Atomic electron affinity
- gold (Au): 2.31 eV
- mercury (Hg): no stable anion
- thallium (Tl): 0.32 eV
- lead (Pb): 0.36 eV